Calculated properties

Co4PtIn5 (P4/mmm) was studied in DFT-r2SCAN, where its states at the Fermi level per eV per atom of its element (Co 3d) equals 0.71, its states at the Fermi level per eV per atom of its element (Pt 5d) equals 0.27, its states at the Fermi level per eV per atom of its element (In 5s) equals 0.024 and its states at the Fermi level per eV per atom of its element (In 5p) equals 0.15.
VN (100) on top of TiAl (110) was studied in r2SCAN+rVV10, where its work of separation equals 3.09 J/m², its shortest distance across equals 2.01 Å and its contact potential equals -0.35 eV.
Within r2SCAN+SOC, holes in AuPO4 (C2/c) is found to have a highest power factor over relaxation time (300 K) of 25 ×10¹⁰ W/(m K² s), a highest power factor over relaxation time (600 K) of 28 ×10¹⁰ W/(m K² s) and a highest power factor over relaxation time (900 K) of 27 ×10¹⁰ W/(m K² s).
Within DFT-r2SCAN, Sr2CuRhO6 (I4/m) is found to have a unscreened plasma energy of free electrons of 2.01 eV, a least unscreened plasma energy over polarisations of 1.71 eV, a lowest plasmon of 4.90 eV, a width of clear window above plasmon of 0.00 eV, a plasmonic quality −ε1/ε2 at 633 nm of 0.10 and a sunlight absorbed by an opaque piece of 62 %.
Within r2SCAN+SOC, holes in calcite-type GaBO3 is found to have a Seebeck coefficient at 300 K (doping 1e+18 per cm³) of 798 μV/K, a Seebeck coefficient at 300 K (doping 1e+19 per cm³) of 600 μV/K, a Seebeck coefficient at 300 K (doping 1e+20 per cm³) of 403 μV/K and a Seebeck coefficient at 300 K (doping 1e+21 per cm³) of 214 μV/K.
Within r2SCAN+U, LaZnFeTiO6 (Pc) is found to have an electron mass (at 3° from the normal to the ab plane) of 6.9 m_e, an electron mass (at 3° from a) of 10 m_e and an electron mass (along b) of 30 m_e.
Mg2Fe2Ge2N (C2/m) was studied in DFT-PBEsol, where its density of states within about 0.2 eV of the Fermi level equals 0.483 states/eV per atom.
Within DFT-HSE06, the (101) Sr3Fe2O5 surface (Immm) (outermost layer a half-occupied layer of Sr, subsurface Sr and O, from the bulk band edges) is found to have a surface electron affinity of 0.20 eV.
Experiment gives NaAsS2 (P21/c) a band gap of 2.23 eV. Within HSE06 with spin-orbit coupling, NaAsS2 (P21/c) (on the r2SCAN structure) is found to have a calculated band gap of 2.01 eV.
Within DFT-r2SCAN, Ba3(BO3)(PO4) (P63mc) is found to have an elastic constant (C11) of 107 GPa, an elastic constant (C12) of 64.5 GPa, an elastic constant (C13) of 38.0 GPa, an elastic constant (C33) of 129 GPa and an elastic constant (C44) of 29.3 GPa.
Within DFT-PBEsol, PtB2 (Pmmn) is found to have a lowest optical phonon at the zone centre (negative if imaginary) of 78.52 cm⁻¹.
Holes in SrSnSiO5 (C2/c) was studied in r2SCAN+SOC, where its highest power factor over relaxation time (300 K) equals 14 ×10¹⁰ W/(m K² s), its highest power factor over relaxation time (600 K) equals 22 ×10¹⁰ W/(m K² s) and its highest power factor over relaxation time (900 K) equals 24 ×10¹⁰ W/(m K² s).
Within DFT-r2SCAN, YFe2Si3 (Cmcm) is found to have a formation energy of -0.46 eV per atom.
ScAlSi2 (I-4m2) was studied in DFT-r2SCAN, where its electrons per atom (filled shells, Sc 3d) equals 2.3, its band centre from the Fermi level (filled shells, Sc 3d) equals -2.84 eV, its electrons per atom (filled shells, Al 3p) equals 2.1, its band centre from the Fermi level (filled shells, Al 3p) equals -5.16 eV, its electrons per atom (filled shells, Si 3p) equals 2.8 and its band centre from the Fermi level (filled shells, Si 3p) equals -4.11 eV.
Within DFT-r2SCAN, CaPbCdO2Cl2 (Cm) is found to have an energy above hull of 20 meV/atom, a cohesive energy of 3.95 eV/atom, a density of 5.27 g/cm³ and a formation energy with spin-orbit coupling of -1.875 eV/atom.
Ca5Au6Ga4 (Cm) was studied in DFT-r2SCAN, where its plasma frequency equals 2.64 eV, its rms Fermi velocity equals 3.57 ×10⁵ m/s, its resistivity times mean free path equals 28.9 ×10⁻¹⁶ Ω m², its lowest plasma frequency equals 1.33 eV, its highest plasma frequency equals 3.90 eV and its resistivity times mean free path along best axis equals 13.9 ×10⁻¹⁶ Ω m².